First-principles data

BaSiSe3 (P21/c, no. 14) by r2SCAN+rVV10 → convex hull distance ΔE_hull 88 meV per atom, energy of cohesion 4.30 eV/atom, ρ_calc 4.00 g/cm^3
Sr2SnGe2 (P4/mbm, no. 127) by r2SCAN → zz component of the Sr electric-field-gradient tensor in its principal axis system 3.92 ×10²¹ V/m², strontium electric field gradient (EFG) asymmetry parameter 0.11, Sr quadrupolar coupling constant C_Q (absolute value) 28.9 MHz, highest-frequency Sr NQR line 4.81 MHz, zz component of the Sn electric-field-gradient tensor in its principal axis system -21.6 ×10²¹ V/m², tin electric field gradient (EFG) asymmetry parameter 0.00
BaHf(AsO4)2 (C2/m) by r2SCAN → As–O nearest-neighbor distance 1.66 Å, Hf–O nearest-neighbor distance 2.03 Å, Ba–O nearest-neighbor distance 2.79 Å
Ni2PdSn (Cmcm, no. 63) by PBEsol (remark: without LO-TO splitting) → highest Γ-point phonon frequency 248 cm⁻¹
EuNpO4 (R-3m, no. 166) by r2SCAN+U → absolute local spin moment on Eu including SOC 5.99 Bohr magnetons, absolute local spin moment on Np including SOC 1.71 Bohr magnetons, spin contribution to the total magnetic moment with SOC 7.88 μB per formula unit
Ca3Ni8In4 (P63mc, no. 186) by r2SCAN → DOS at the Fermi level 0.66 per eV per atom
YAg5Al7 (Imm2) by r2SCAN → 4d-projected local density of states at the Fermi level per eV per yttrium atom 0.65, 4d-projected local density of states at the Fermi level per eV per silver atom 0.046, 3p-projected local density of states at the Fermi level per eV per aluminum atom 0.21
Ca3BiBr3 (Pm-3m, no. 221) by HSE06 → calculated lowest direct bandgap 2.40 eV, calculated energy gap including spin-orbit interaction 1.88 eV, calculated smallest direct gap including spin–orbit coupling (SOC) 1.88 eV
mercury chromium selenide (Fd-3m, no. 227) by HSE06 → spin moment of chromium 3.03 Bohr magnetons; vs expt.: ordered moment = 3 μB (for Cr, 2 K, saturation magnetization per Cr ion)
Fr2Li3GaO4 (Ibam) by r2SCAN → zz component of the Fr electric-field-gradient tensor in its principal axis system -10.6 ×10²¹ V/m², francium electric field gradient (EFG) asymmetry parameter 0.11, zz component of the Ga electric-field-gradient tensor in its principal axis system 7.95 ×10²¹ V/m², gallium electric field gradient (EFG) asymmetry parameter 0.01, Ga quadrupolar coupling constant C_Q (absolute value) 32.9 MHz, highest-frequency Ga NQR line 16.4 MHz
yttrium oxytungstate (P2/c, no. 13) by r2SCAN → RMS atomic displacement (O, a axis, 298 K) 0.079 Å, RMS atomic displacement (O, b axis, 298 K) 0.077 Å, O c-axis RMS displacement at 298 K 0.074 Å
Zr2AlSi (Pmmn, no. 59) by r2SCAN → mean Bader basin volume V_Bader of Zr 16.4 Å3, mean Bader basin volume V_Bader of Al 16.6 Å3, mean Bader basin volume V_Bader of Si 25.7 Å3